Measured properties

Experiment gives Si12Ni31 (P321, 43 atoms per cell, diffraction) a volume of the unit cell of 473.6 Å³.

Experiment gives C9H9NO2 (P-1, 42 atoms per cell, 150 K, diffraction) a volume of the unit cell of 387.2 Å³.